[DFT (r2SCAN)] Ca3CdF8 [Pm-3m]: average linear thermal expansion coefficient at 300 K = 16.06 ppm/K, average Grüneisen parameter at 300 K = 1.720, constant-pressure heat capacity (Cp) at 300 K = 268.4 J/(mol K), third-law entropy at 298.15 K = 279.7 J/(mol K)
[DFT (PBEsol)] P1 S3 Sc4 [Pm3̄m]: average linear thermal expansion coefficient at 300 K = 11.17 ppm/K, average Grüneisen parameter at 300 K = 1.700, constant-pressure heat capacity (Cp) at 300 K = 183.12 J/(mol K), third-law entropy at 298.15 K = 197.44 J/(mol K)
[DFT (PBEsol)] zincblende gallium(III) antimonide (GaSb) [F4̄3m], at 3 GPa: average linear thermal expansion coefficient at 300 K = 3.913 ppm/K, average Grüneisen parameter at 300 K = 0.536, constant-pressure heat capacity (Cp) at 300 K = 47.36 J/(mol K), third-law entropy at 298.15 K = 75.90 J/(mol K) [observed: GaSb (F-43m) at ambient pressure: Grüneisen parameter 0.75 (high-temperature value, thermal expansion), heat capacity 48.5 J/(mol K) (298.15 K), standard entropy 77.36 J/(mol K) (298 K); GaSb (zincblende, F-43m) at ambient pressure: linear thermal expansion coefficient 6.9 10⁻⁶/K (300 K)]
[DFT (r2SCAN)] BeCd₃Te₄ (beryllium cadmium telluride) [Cm]: average linear thermal expansion coefficient at 300 K = 6.774 ppm/K, average Grüneisen parameter at 300 K = 0.703, constant-pressure heat capacity (Cp) at 300 K = 190.96 J/(mol K), third-law entropy at 298.15 K = 343.92 J/(mol K)
[DFT (PBEsol)] CsCl-type InPd: average linear thermal expansion coefficient at 300 K = 17.50 ppm/K, average Grüneisen parameter at 300 K = 3.005, constant-pressure heat capacity (Cp) at 300 K = 51.46 J/(mol K), third-law entropy at 298.15 K = 88.06 J/(mol K)
[PET-OMAD-S (machine-learned potential)] lanthanum monoxide (LaO) [Fm3̄m]: average linear thermal expansion coefficient at 300 K = 10.27 ppm/K, average Grüneisen parameter at 300 K = 1.840, constant-pressure heat capacity (Cp) at 300 K = 46.50 J/(mol K), third-law entropy at 298.15 K = 58.84 J/(mol K)
[DFT (r2SCAN)] zinc-blende SiGe [F-43m], at 6 GPa: average linear thermal expansion coefficient at 300 K = 2.614 ppm/K, average Grüneisen parameter at 300 K = 0.496, constant-pressure heat capacity (Cp) at 300 K = 41.94 J/(mol K), third-law entropy at 298.15 K = 47.58 J/(mol K)
[DFT (PBEsol)] fcc palladium (Pd): average linear thermal expansion coefficient at 300 K = 10.37 ppm/K, average Grüneisen parameter at 300 K = 2.237, constant-pressure heat capacity (Cp) at 300 K = 25.60 J/(mol K), third-law entropy at 298.15 K = 35.90 J/(mol K) [observed: linear thermal expansion coefficient 11.2 10⁻⁶/K, Grüneisen parameter 2.23 (derived from expansion, compressibility and heat capacity), heat capacity 25.9 J/(mol K) (273 to 373 K), standard entropy 37.71 J/(mol K) (298 K)]
[PET-OMAD-S (machine-learned potential)] Cu1 Ga1 Se1 Te1 [Cc]: average linear thermal expansion coefficient at 300 K = 8.889 ppm/K, average Grüneisen parameter at 300 K = 0.961, constant-pressure heat capacity (Cp) at 300 K = 96.08 J/(mol K), third-law entropy at 298.15 K = 156.40 J/(mol K)
[PET-OMAD-S (machine-learned potential)] YMgPt₂Sb₂ (yttrium magnesium platinum antimonide) [P4̄m2]: average linear thermal expansion coefficient at 300 K = 11.55 ppm/K, average Grüneisen parameter at 300 K = 1.961, constant-pressure heat capacity (Cp) at 300 K = 146.64 J/(mol K), third-law entropy at 298.15 K = 233.58 J/(mol K)
[PET-OMAD-S (machine-learned potential)] Nb₆PdAu intermetallic [Pm3̄]: average linear thermal expansion coefficient at 300 K = 8.466 ppm/K, average Grüneisen parameter at 300 K = 1.935, constant-pressure heat capacity (Cp) at 300 K = 195.52 J/(mol K), third-law entropy at 298.15 K = 303.20 J/(mol K)
[PET-OMAD-S (machine-learned potential)] zincblende magnesium selenide (MgSe), at 1 GPa: average linear thermal expansion coefficient at 300 K = 5.386 ppm/K, average Grüneisen parameter at 300 K = 0.544, constant-pressure heat capacity (Cp) at 300 K = 46.08 J/(mol K), third-law entropy at 298.15 K = 69.14 J/(mol K) [observed: MgSe (phase not stated) at ambient pressure: standard entropy 62.8 J/(mol K) (298 K); MgSe (rock salt, Fm-3m) at ambient pressure: heat capacity 47.98 J/(mol K) (298 K)]
[PET-OMAD-S (machine-learned potential)] γ-CuI [F-43m], at 0.5 GPa: average linear thermal expansion coefficient at 300 K = 11.32 ppm/K, average Grüneisen parameter at 300 K = 1.133, constant-pressure heat capacity (Cp) at 300 K = 49.08 J/(mol K), third-law entropy at 298.15 K = 89.24 J/(mol K) [observed: CuI (F-43m) at ambient pressure: linear thermal expansion coefficient 19.2 10⁻⁶/K; CuI (marshite, F-43m) at ambient pressure: standard entropy 96.6 J/(mol K) (298 K); CuI (zincblende, F-43m) at ambient pressure: heat capacity 54 J/(mol K)]
[DFT (PBEsol)] Y3ScP4 [Pm-3m]: average linear thermal expansion coefficient at 300 K = 9.370 ppm/K, average Grüneisen parameter at 300 K = 1.474, constant-pressure heat capacity (Cp) at 300 K = 183.04 J/(mol K), third-law entropy at 298.15 K = 213.28 J/(mol K)
[DFT (r2SCAN)] zircon-type lutetium(III) phosphate (LuPO4): average linear thermal expansion coefficient at 300 K = 4.490 ppm/K, basal-plane linear expansion coefficient α⊥ at 300 K = 4.222 ppm/K, linear thermal expansivity along c at 300 K = 5.028 ppm/K, average Grüneisen parameter at 300 K = 0.906, constant-pressure heat capacity (Cp) at 300 K = 99.12 J/(mol K), third-law entropy at 298.15 K = 96.00 J/(mol K) [observed: linear thermal expansion coefficient 6.2 10⁻⁶/K (zircon, 293 to 1273 K, dilatometer), linear thermal expansion coefficient 6 10⁻⁶/K (in the basal plane, 298 to 1273 K, high-temperature powder XRD), linear thermal expansion coefficient 7.2 10⁻⁶/K (along c, 298 to 1273 K, high-temperature powder XRD), heat capacity 99.72 J/(mol K) (298.15 K, fit to adiabatic and drop calorimetry), standard entropy 99.72 J/(mol K) (298.15 K, adiabatic calorimetry)]
[DFT (PBEsol)] TaNbNi₆ intermetallic [Cmmm]: average linear thermal expansion coefficient at 300 K = 8.690 ppm/K, average Grüneisen parameter at 300 K = 1.907, constant-pressure heat capacity (Cp) at 300 K = 190.48 J/(mol K), third-law entropy at 298.15 K = 232.96 J/(mol K)
[DFT (PBEsol)] antiperovskite Sr₃SnO [Pm3̄m]: average linear thermal expansion coefficient at 300 K = 15.21 ppm/K, average Grüneisen parameter at 300 K = 1.492, constant-pressure heat capacity (Cp) at 300 K = 121.15 J/(mol K), third-law entropy at 298.15 K = 195.00 J/(mol K)
[PET-OMAD-S (machine-learned potential)] luzonite-type InGa₃N₄: average linear thermal expansion coefficient at 300 K = 4.348 ppm/K, average Grüneisen parameter at 300 K = 0.872, constant-pressure heat capacity (Cp) at 300 K = 147.92 J/(mol K), third-law entropy at 298.15 K = 147.36 J/(mol K)
[DFT (PBEsol)] Zr4Si4SeS3 [I4mm]: average linear thermal expansion coefficient at 300 K = 7.915 ppm/K, average Grüneisen parameter at 300 K = 1.445, constant-pressure heat capacity (Cp) at 300 K = 267.6 J/(mol K), third-law entropy at 298.15 K = 286.0 J/(mol K)
[DFT (r2SCAN)] V₃Cr intermetallic [Fm3̄m]: average linear thermal expansion coefficient at 300 K = 7.792 ppm/K, average Grüneisen parameter at 300 K = 1.620, constant-pressure heat capacity (Cp) at 300 K = 95.68 J/(mol K), third-law entropy at 298.15 K = 108.40 J/(mol K)
[DFT (PBEsol)] As5 P3 Ta4 [P1]: average linear thermal expansion coefficient at 300 K = 6.062 ppm/K, average Grüneisen parameter at 300 K = 1.270, constant-pressure heat capacity (Cp) at 300 K = 274.0 J/(mol K), third-law entropy at 298.15 K = 329.4 J/(mol K)
[PET-OMAD-S (machine-learned potential)] cubic SrF2 [Fm-3m], started as fluorite: average linear thermal expansion coefficient at 300 K = 18.92 ppm/K, average Grüneisen parameter at 300 K = 1.762, constant-pressure heat capacity (Cp) at 300 K = 70.20 J/(mol K), third-law entropy at 298.15 K = 82.92 J/(mol K) [observed: linear thermal expansion coefficient 18 10⁻⁶/K (fluorite, 300 K), Grüneisen parameter 1.604 (fluorite, 300 K), heat capacity 69.9 J/(mol K) (295 K), standard entropy 82.1 J/(mol K) (298 K)]
[PET-OMAD-S (machine-learned potential)] alpha-cristobalite GeO2 [P41212]: average linear thermal expansion coefficient at 300 K = 9.396 ppm/K, average Grüneisen parameter at 300 K = 0.268, constant-pressure heat capacity (Cp) at 300 K = 53.64 J/(mol K), third-law entropy at 298.15 K = 60.69 J/(mol K) [observed: GeO2 (amorphous): linear thermal expansion coefficient 6.9 10⁻⁶/K (298 K); GeO2 (phase not stated): heat capacity 52.1 J/(mol K) (298 K), standard entropy 55.3 J/(mol K) (298 K); GeO2 (rutile, P42/mnm): Grüneisen parameter 1.166 (293 K, thermal, from Hill average bulk modulus, ultrasonic pulse)]
[PET-OMAD-S (machine-learned potential)] cobalt digermanide (CoGe2) [Fm3̄m]: average linear thermal expansion coefficient at 300 K = 11.90 ppm/K, average Grüneisen parameter at 300 K = 1.643, constant-pressure heat capacity (Cp) at 300 K = 71.40 J/(mol K), third-law entropy at 298.15 K = 93.75 J/(mol K)
[PET-OMAD-S (machine-learned potential)] Y3ScPt4Sb4 [P-43m]: average linear thermal expansion coefficient at 300 K = 9.272 ppm/K, average Grüneisen parameter at 300 K = 1.665, constant-pressure heat capacity (Cp) at 300 K = 291.5 J/(mol K), third-law entropy at 298.15 K = 455.3 J/(mol K)
[DFT (PBEsol)] RuGe (ruthenium germanide) [Pm3̄m]: average linear thermal expansion coefficient at 300 K = 9.621 ppm/K, average Grüneisen parameter at 300 K = 2.362, constant-pressure heat capacity (Cp) at 300 K = 48.02 J/(mol K), third-law entropy at 298.15 K = 60.84 J/(mol K)
[DFT (r2SCAN)] chalcopyrite magnesium germanium diarsenide (MgGeAs2): average linear thermal expansion coefficient at 300 K = 4.910 ppm/K, average Grüneisen parameter at 300 K = 0.570, constant-pressure heat capacity (Cp) at 300 K = 92.12 J/(mol K), third-law entropy at 298.15 K = 127.64 J/(mol K)